{"formula": "γ′-GaSe", "sg": "R-3m", "xc": "PET-OMat-S+D3(BJ) (machine-learned potential)", "shear modulus (Hill average) [GPa]": 17.48, "Young's modulus (Hill average) [GPa]": 44.13, "Poisson's ratio (Hill average)": 0.262}
{"formula": "monoclinic Cu2MgO4Si", "sg": "C2/m, no. 12", "xc": "DFT-PBEsol", "shear modulus (Hill average) [GPa]": 73.66, "Young's modulus (Hill average) [GPa]": 190.6, "Poisson's ratio (Hill average)": 0.294, "longitudinal speed of sound in a polycrystal [km/s]": 7.117, "transverse speed of sound in a polycrystal [km/s]": 3.845}
{"formula": "hexagonal BiNiPZr2", "sg": "P63/mmc, no. 194", "xc": "MACE-MPA-0 (machine-learned potential)", "shear modulus (Hill average) [GPa]": 44.10, "Young's modulus (Hill average) [GPa]": 116.6, "elastic constant C11 [GPa]": 190.2, "elastic constant C12 [GPa]": 87.61, "elastic constant C13 [GPa]": 84.53, "elastic constant C33 [GPa]": 119.3}
{"formula": "zircon-type yttrium orthovanadate", "xc": "DFT-PBEsol", "shear modulus (Hill average) [GPa]": 50.69, "Young's modulus (Hill average) [GPa]": 135.5, "elastic constant C11 [GPa]": 248.0, "elastic constant C12 [GPa]": 50.60, "elastic constant C13 [GPa]": 87.21, "elastic constant C33 [GPa]": 316.1, "experimental value": "Young's modulus 133 GPa, C11 244.5 GPa (zircon, 300 K, ultrasonic), C12 48.9 GPa, C13 81.2 GPa, C33 313.7 GPa (zircon, 300 K, ultrasonic)"}
{"formula": "MgCd2Zn3Se6", "sg": "Cm", "xc": "DFT-PBEsol", "shear modulus (Hill average) [GPa]": 19.94, "Young's modulus (Hill average) [GPa]": 53.51, "Poisson's ratio (Hill average)": 0.342}
{"formula": "tetragonal AgCuS4SiZn", "sg": "I-4, no. 82", "xc": "PET-OMAD-S+D3(BJ) (machine-learned potential)", "shear modulus (Hill average) [GPa]": 26.89, "Young's modulus (Hill average) [GPa]": 73.24, "elastic constant C11 [GPa]": 108.3, "elastic constant C12 [GPa]": 75.93, "elastic constant C13 [GPa]": 77.65, "elastic constant C33 [GPa]": 116.5}
{"formula": "tetragonal GeP4SnZn2", "sg": "I-4, no. 82", "xc": "DFT-PBEsol", "shear modulus (Hill average) [GPa]": 45.09, "Young's modulus (Hill average) [GPa]": 113.5, "elastic constant C11 [GPa]": 118.6, "elastic constant C12 [GPa]": 57.33, "elastic constant C13 [GPa]": 58.21, "elastic constant C33 [GPa]": 120.0}
{"formula": "trigonal Co7CuTa3Ti", "sg": "P3m1, no. 156", "xc": "PET-OMat-S (machine-learned potential)", "shear modulus (Hill average) [GPa]": 78.54, "Young's modulus (Hill average) [GPa]": 208.2, "elastic constant C11 [GPa]": 343.3, "elastic constant C12 [GPa]": 131.0, "elastic constant C13 [GPa]": 132.3, "elastic constant C33 [GPa]": 316.2}
{"formula": "orthorhombic Ca6HfS3Se5", "sg": "Fmm2, no. 42", "xc": "MACE-MPA-0 (machine-learned potential)", "shear modulus (Hill average) [GPa]": 30.00, "Young's modulus (Hill average) [GPa]": 73.88, "highest zone-centre vibration of the computed cell [cm⁻¹]": 260.4, "energy of mixing from Ca6HfS8 and Ca6HfSe8 in the Fm-3m structure [meV/atom]": 3.886, "Poisson's ratio (Hill average)": 0.231, "longitudinal speed of sound in a polycrystal [km/s]": 4.764}
{"formula": "MgNi5", "sg": "Cmmm", "xc": "SevenNet-0 (machine-learned potential)", "shear modulus (Hill average) [GPa]": 55.10, "Young's modulus (Hill average) [GPa]": 147.9, "Poisson's ratio (Hill average)": 0.342, "longitudinal speed of sound in a polycrystal [km/s]": 5.508, "transverse speed of sound in a polycrystal [km/s]": 2.697, "elastic Debye temperature [K]": 398.3}
{"formula": "trigonal Cl2HNa3", "sg": "P-3m1, no. 164", "xc": "PET-MAD-S 1.6+D3(BJ) (machine-learned potential)", "shear modulus (Hill average) [GPa]": 16.13, "Young's modulus (Hill average) [GPa]": 39.57, "elastic constant C11 [GPa]": 44.08, "elastic constant C12 [GPa]": 15.84, "elastic constant C13 [GPa]": 13.59, "elastic constant C33 [GPa]": 43.09}
{"formula": "orthorhombic As2CdIn2P2Sn", "sg": "Fmm2, no. 42", "xc": "DFT-PBEsol", "shear modulus (Hill average) [GPa]": 27.76, "Young's modulus (Hill average) [GPa]": 72.15, "highest zone-centre vibration of the computed cell [cm⁻¹]": 314.1, "energy of mixing from CdIn2SnAs4 and CdIn2SnP4 in the I-42m structure [meV/atom]": 5.330, "Poisson's ratio (Hill average)": 0.299, "longitudinal speed of sound in a polycrystal [km/s]": 4.302}